HSE06 hybrid DFT predicts that N replacing O in kieserite (MgSO4·H2O) (at (0.2, 0.48, 0.85), Wyckoff 8f) (remark: further charges may be stable) has an acceptor ionization energy (1-/0) of 2.50 eV and a charge-state transition level (1-/0) under the CBM of 5.17 eV. r2SCAN meta-GGA gives ScAgBi2 (space group P4/mmm) a calculated bandgap energy of 0.0 eV. r2SCAN meta-GGA predicts that Bi2MgSnO6 (space group R3) (remark: signs depend on the cell's orientation) has a SHG coefficient d31 of -7.59 pm/V, a SHG coefficient d22 of -4.03 pm/V, a SHG coefficient d33 of -3.18 pm/V and a SHG coefficient d11 of -1.51 pm/V. r2SCAN+rVV10 gives Ba2CuAg (space group R3m) an EFG tensor eigenvalue V_zz for Cu of 5.03 ×10²¹ V/m², an electric field gradient asymmetry η at the copper nucleus of 0.00, a Cu NQCC (absolute value) of 26.7 MHz, a highest Cu NQR frequency of 13.4 MHz, an EFG tensor eigenvalue V_zz for Ag of 10.0 ×10²¹ V/m² and an electric field gradient asymmetry η at the silver nucleus of 0.00. r2SCAN meta-GGA gives Sc3HfIr2 (space group Pmc21) a Sc 3d partial density of states at the Fermi level per eV per Sc atom of 1.00, a Hf 5d partial density of states at the Fermi level per eV per Hf atom of 1.04 and an Ir 5d partial density of states at the Fermi level per eV per Ir atom of 0.23. r2SCAN meta-GGA gives LaFeCo (space group Imma) a compression modulus of 86 GPa. r2SCAN meta-GGA gives Mg3NiGa3 (space group C2/m) (remark: metallic, and in good metals electrons carry most of the heat) a ratio of bulk modulus to shear modulus of 2.29, a compressional wave velocity of 4.83 km s⁻¹, a v_t of 2.54 km s⁻¹, an average speed of sound of 2.84 km s⁻¹, a T_Debye of 324 K and a minimum lattice thermal conductivity κ_min of 0.81 W/(m K). r2SCAN meta-GGA predicts that ordered Ba0.5Ca0.5O2 (space group P-1) has a ratio of bulk modulus to shear modulus of 2.21, a compressional wave velocity of 5.44 km s⁻¹, a v_t of 2.89 km s⁻¹, an average speed of sound of 3.23 km s⁻¹, a T_Debye of 389 K and a minimum lattice thermal conductivity κ_min of 1.0 W/(m K). r2SCAN+rVV10 with HSE06 band edges predicts that F replacing Se in aluminum selenide (Al2Se3) (space group Cc) (Wyckoff site 4a, (x, y, z) = (0.14, 0.42, 0.36), atomic chemical potentials minimizing the defect formation energy) (remark: further charges may be stable) has a formation energy ΔE_f with the Fermi level at the center of the bandgap of 1.00 eV. r2SCAN meta-GGA predicts that Ag2PdSnF8 (space group P-1) has an energy above the convex hull of 48 meV/atom, a cohesive energy E_c of 3.53 eV/atom, a volumetric mass density of 5.40 g/cm3 and an E_form (SOC) of -1.852 eV/atom. r2SCAN shifted to the HSE06 gap gives CsCm(SeO4)2 (space group P-3) a direct absorption onset at α = 1 μm⁻¹ of 5.76 eV, a calculated absorption onset energy minus bandgap of 0.19 eV, a direct absorption onset at α = 10 μm⁻¹ of 6.45 eV, an optical absorption coefficient for vertical transitions at a wavelength of 589 nm of 0.00 per μm and a limiting efficiency of a 0.5-micrometre-thick solar cell based on the direct absorption spectrum of 0.0 %. r2SCAN meta-GGA gives UMoC2 (space group Pnma) a second-order elastic constant C44 of 144 GPa, a second-order elastic constant C55 of 167 GPa and a second-order elastic constant C66 of 144 GPa. r2SCAN + SOC gives p-type carriers in KZnB3O6 (space group P-1) a thermoelectric power at 900 K and a carrier density of 1e+18 cm⁻³ of 822 uV/K, a thermoelectric power at 900 K and a carrier density of 1e+19 cm⁻³ of 624 uV/K, a thermoelectric power at 900 K and a carrier density of 1e+20 cm⁻³ of 425 uV/K and a thermoelectric power at 900 K and a carrier density of 1e+21 cm⁻³ of 227 uV/K. r2SCAN, harmonic predicts that pyrochlore lanthanum hafnate (element: La) has an RMS displacement of La along one axis at 298 K (r2SCAN) of 0.081 angstrom. HISS predicts that LiMnCl6 (space group C2/m) (in the unit cell of LiTcCl6) has a calculated bandgap energy of 1.3 eV. r2SCAN+rVV10 predicts that Na4Bi3InTe8 (space group R-3m) has an In NQCC (absolute value) of 5.43 MHz and a highest In NQR frequency of 0.906 MHz. r2SCAN shifted to the HSE06 gap predicts that Na3RhH4 (space group Cmcm) has an index of refraction along a at a wavelength of 589 nm of 1.59, an index of refraction for b-polarized light (589 nm) of 2.06 and a refractive index along the c axis at 589 nm of 2.08. DFT (PBEsol) predicts that cadmium sulfide (CdS) (space group R3m) (external pressure of 4.5 GPa) has an atomic volume of 23 Å^3/atom. Measurements on CdS (F-43m) at ambient pressure find a volume of 24.81 Å³/atom (diffraction). HSE12s predicts that CaSc2Ni3 (space group P4/mmm) has a calculated bandgap energy of 0.0 eV. r2SCAN+rVV10 gives Sc3Te3Se (space group I4132) a compression modulus of 53 GPa. HSE06 hybrid DFT predicts that CoIn2 (space group I4/mcm) (remark: doubtful) has a wavenumber of the lowest-lying optical phonon at the Brillouin zone centre (negative if imaginary) of 17.93 1/cm. r2SCAN+rVV10 gives CsPdTe (space group C2/m) an ε_2^inter(0.5 eV) of 0.89, an ε_2^inter(0.75 eV) of 2.6, an ε_2^inter(1 eV) of 3.0, an ε_2^inter(1.25 eV) of 1.7, an ε_2^inter(1.5 eV) of 0.97 and an ε_2^inter(2 eV) of 1.8. MACE-MPA-0 (machine-learned potential) predicts that Zr2TiNi (space group P4mm) has a stiffness matrix element C44 of 38.20 GPa, an isotropic Poisson ratio (VRH) of 0.370, a longitudinal wave speed c_L in a polycrystal of 4.716 km s⁻¹, a S-wave velocity of the polycrystalline material of 2.141 km s⁻¹ and a Debye temperature derived from elastic moduli of 273.1 K. DFT (PBEsol) gives Ti3W3Si4 (space group Amm2) a wavenumber of the lowest-lying optical phonon at the Brillouin zone centre (negative if imaginary) of 99.49 1/cm, an EPC constant λ of 0.691 and an electron mean free path at 300 K of 2.766 nm. r2SCAN+rVV10 predicts that MAX-phase Ti2GaN(0001) on tetragonal Zr3GeO8(101) has a shortest nearest-neighbour distance across the interface of 1.97 angstrom and a dipole potential step across the interface of 2.44 eV. r2SCAN with HSE06 band edges predicts that an O monovacancy in K7BaY2B15O30 (space group R32) (Wyckoff position 18f (0.01, 0.82, 0.08), at the chemical potential limit most favorable to the defect) (remark: further charges may be stable) has a formation energy (charge +2, Fermi level at VBM) of -4.63 eV, a formation energy (charge +1, Fermi level at VBM) of -1.32 eV and a formation energy (charge 0, Fermi level at VBM) of 1.34 eV. r2SCAN meta-GGA gives Ca2TiO4 (space group Pnma) a pressure shift rate of the highest-frequency vibrational mode of 4.1 cm-1/GPa, a mode Grüneisen parameter of the highest-frequency phonon of 0.47, a min. Grüneisen γ (modes ≥ 50 cm-1) of -1.3 and a K_0 of 89 GPa. r2SCAN meta-GGA gives Na2Zn(SO4)2·4H2O (space group P21/c) an EFG tensor eigenvalue V_zz for Na of -0.61 ×10²¹ V/m², an electric field gradient asymmetry η at the sodium nucleus of 0.20, a Na NQCC (absolute value) of 1.53 MHz, a highest Na NQR frequency of 0.770 MHz, an EFG tensor eigenvalue V_zz for Zn of -2.64 ×10²¹ V/m² and an electric field gradient asymmetry η at the zinc nucleus of 0.37. r2SCAN meta-GGA predicts that MnZrO3 (space group R-3) has a maximum on-site magnetic moment of 4.16 μ_B, a volume magnetization μ_0M of 0.00 T and an E(lowest non-FM order) − E(FM) of -18 meV per magnetic atom. r2SCAN+U gives Fe2(PO4)Cl (space group C2/c) a Θ_CW of -52 K. As measured, Fe2(PO4)Cl (phase not stated) has a Curie-Weiss temperature of -29 K (Curie-Weiss fit, 9-78 K, magnetic susceptibility). r2SCAN+rVV10 with HSE06 band edges predicts that Fm-3m Xe(111) on Pc Ag2ZnSiS4(010) has a barrier height for holes going from Xe to Ag2ZnSiS4 of -1.46 eV and a barrier height for electrons going from Ag2ZnSiS4 to Xe of 2.53 eV. r2SCAN+rVV10 gives La6SiP2Se3 (space group C2/m) a La 5d partial density of states at the Fermi level per eV per La atom of 0.50, a La 4f partial density of states at the Fermi level per eV per La atom of 0.072, a Si 3p partial density of states at the Fermi level per eV per Si atom of 0.15, a P 3p partial density of states at the Fermi level per eV per P atom of 0.058 and a Se 4p partial density of states at the Fermi level per eV per Se atom of 0.057.